BaSbTe<sub>2</sub>F [No. 14] by SevenNet-l3i5+D3(BJ) (machine-learned potential) -> Voigt–Reuss–Hill shear modulus 12.44 GPa, E<sub>Hill</sub> 32.37 GPa, Poisson's ratio (Voigt–Reuss–Hill average) 0.301
NiAs-type SnIr, at 6 GPa by HSE -> calculated bandgap 0.00 eV
zincospiroffite (Zn<sub>2</sub>Te<sub>3</sub>O<sub>8</sub>) by r²SCAN -> elastic stiffness constant C<sub>44</sub> 17.8 GPa, elastic stiffness constant C<sub>55</sub> 35.2 GPa, elastic stiffness constant C<sub>66</sub> 13.2 GPa, elastic stiffness constant C<sub>15</sub> 3.2 GPa, elastic stiffness constant C<sub>25</sub> 9.2 GPa, elastic stiffness constant C<sub>35</sub> 4.4 GPa
FeUAs<sub>2</sub> [No. 129], +2% uniaxial strain along [100] by GGA-PBEsol -> near-Fermi-level density of states (DOS, window half-width ≈ 0.2 eV) 1.480 states/eV per atom, spin polarisation in the vicinity of the Fermi level 19.64 %, energy relative to the unstrained structure 3.336 meV atom⁻¹, uniaxial normal stress (compression negative) 3.238 GPa
Ba<sub>3</sub>GeO<sub>4</sub> [No. 31] by r²SCAN -> formation enthalpy -2.46 eV/atom
MnCuSr<sub>3</sub>O<sub>6</sub> [No. 15] by r²SCAN+U -> net magnetization 0.00 μB per atom
PuGe<sub>2</sub> [No. 191] by GGA-PBEsol (remark: not the ground state) -> volume per atom 20.2 Å^3/atom [measured: PuGe2 (I41/amd): volume 19.36 Å³/atom (diffraction)]
Co<sub>3</sub>CrSm<sub>2</sub>Si<sub>4</sub> [No. 115], j: 0.62, double counting: fixed, bands: r2scan, kelvin: 600 by r²SCAN+DMFT at 600 K with J = 0.62 eV and a fixed double counting (remark: 4f levels left out) -> magnetic-ion contribution to the states at the poorer edge of the DMFT gap (0 if there is no gap or a wide band sets it) 0.00 %
HfZrC2 [R-3m] by r²SCAN -> formation enthalpy -1.05 eV/atom
C<sub>7</sub>H<sub>9</sub>FO<sub>2</sub> [No. 15] by r²SCAN+rVV10 -> energy separation ΔE to the next valence band 0.00 eV
InPd<sub>2</sub>W [No. 123] by GGA-PBEsol -> basal-plane ρλ 9.526 10⁻¹⁶ Ω m², product of resistivity and electron mean free path along the c direction 10.39 10⁻¹⁶ Ω m², Poisson's ratio (Voigt–Reuss–Hill average) 0.335, longitudinal wave speed c<sub>L</sub> in a polycrystal 4.605 km s⁻¹, v<sub>t</sub> (polycrystal) 2.296 km s⁻¹, Debye temperature derived from elastic moduli 304.9 K
marcasite-type nickel diselenide [No. 58], (100)-oriented surface, terminated by a half-occupied layer of Ni, with Se beneath by r²SCAN -> azimuthally averaged tensile surface stress 0.3 N/m
ScAu2Zn [Fm-3m] by GGA-PBEsol -> bulk modulus K 127 GPa
4H-carborundum [No. 186], Ti-on-Si substitution adjacent to a vacancy on the C sublattice by HSE (remark: another spin is within 0.1 eV) -> net spin magnetic moment m<sub>s</sub> at defect charge 0 0 Bohr magnetons
Tc2P3 [C2/m] by r²SCAN with spin–orbit coupling (remark: The undoped crystal's own electrons and holes change the coefficient by 10 μV/K or more up to 10²¹ per cm³ at 300 K, up to 10²¹ at 600 K and up to 10²¹ at 900 K, and the second set's often at heavier doping and lower temperature too. Those values hang on the overlap, and on giving electrons and holes the same relaxation time. r2SCAN can close a real gap. HSE06 gives these bands no gap) -> intrinsic conductivity per relaxation time σ/τ at 300 K along the least conductive axis 55 ×10¹⁸ per Ω m s, intrinsic conductivity per relaxation time σ/τ at 600 K along the least conductive axis 58 ×10¹⁸ per Ω m s, intrinsic conductivity per relaxation time σ/τ at 900 K along the least conductive axis 60 ×10¹⁸ per Ω m s
chalcopyrite copper aluminum selenide by r²SCAN -> lowest zone-centre optic mode frequency (negative when imaginary) 64.50 cm⁻¹, one-third of the trace of the high-frequency dielectric tensor 6.956, static refractive index n(0) averaged over directions 2.637 [measured: electronic permittivity 6.3 (298 K, from refractive index squared), refractive index 2.6 (chalcopyrite)]
PtIrSr<sub>2</sub> [No. 160] by optB86b-vdW -> calculated bandgap 0.00 eV
Mn<sub>2</sub>Se<sub>4</sub>O<sub>13</sub> [No. 147] by r²SCAN+U+rVV10 -> shear modulus 38 GPa, tensile modulus 91 GPa
Y3Rh5B2 [P4/mbm] by r²SCAN -> Y 4d orbital occupancy per atom 2.0, occupied Y 4d band centre relative to E<sub>F</sub> -2.57 eV, Rh 4d orbital occupancy per atom 8.3, occupied Rh 4d band centre relative to E<sub>F</sub> -2.81 eV, B 2p orbital occupancy per atom 2.4, occupied B 2p band centre relative to E<sub>F</sub> -4.06 eV
KV5Te8 [C2/m] by r²SCAN+rVV10 -> volume per atom 26.4 Å^3/atom
Cu3Au-type Pt<sub>3</sub>V, (111)-oriented surface, Pt3V-terminated, with Pt3V beneath by r²SCAN -> surface energy 1.93 J m⁻²
wurtzite gallium mononitride [No. 186], Al-on-Ga substitution adjacent to a B-on-Ga substitution by r²SCAN -> lowest energy found relative to the nearest-neighbour configuration for defects 4.5 Å apart in charge state 0 -0.06 eV
GeNb<sub>2</sub>O<sub>6</sub> [No. 9], Er-on-Ge substitution, in the growth that favours it most by r²SCAN with HSE06 band edges (remark: further charges may be stable) -> formation energy ΔE<sub>f</sub> with the Fermi level at the center of the bandgap 0.56 eV
AgMgBaAs<sub>2</sub> [No. 119] by r²SCAN -> ρ × λ (worst axis) 27.8 ×10⁻¹⁶ Ω m²
Pt<sub>6</sub>Pd<sub>2</sub>Ca<sub>2</sub>P [No. 38] by r²SCAN -> ε<sub>2</sub>^inter(3 eV) 12, ε<sub>2</sub>^inter(5 eV) 5.3
InZn<sub>5</sub> [No. 12] by r²SCAN -> L* value 90, a* coordinate in CIELAB color space 0.00, b* value -3, chroma (C*<sub>ab</sub>) 3
CuNdS<sub>2</sub> [No. 14], vacancy on the S sublattice, site 4e at 0.41 0.12 0.72, in the growth that favours it most by r²SCAN with HSE06 band edges -> formation energy ΔE<sub>f</sub> with the Fermi level at the center of the bandgap 2.65 eV
rubidium dibromoiodate [No. 166] by r²SCAN -> volume per atom 54.7 Å^3/atom
Cu<sub>2</sub>Pd<sub>3</sub>Hf<sub>2</sub> [No. 12] by r²SCAN -> formation enthalpy -0.56 eV/atom
C<sub>13</sub>H<sub>12</sub>MnN<sub>8</sub> [No. 2] by r²SCAN+rVV10 -> H 1s orbital occupancy per atom 0.7, mean energy of the filled hydrogen 1s states measured from the valence band edge -6.70 eV
Ca<sub>8</sub>AsP<sub>3</sub>I<sub>4</sub> [No. 166], H interstitial defect, in the growth that favours it most by r²SCAN+rVV10 with HSE06 band edges -> defect formation energy at the valence band maximum (q = +1) -0.04 eV, defect formation energy at the valence band maximum (q = -1) 2.79 eV
Bi<sub>2</sub>SnIn<sub>3</sub>Ca<sub>3</sub> [No. 189] by r²SCAN+rVV10 -> 450 nm reflectance 59 %, 550 nm reflectance 51 %, 633 nm reflectance 46 %, 650 nm reflectance 46 %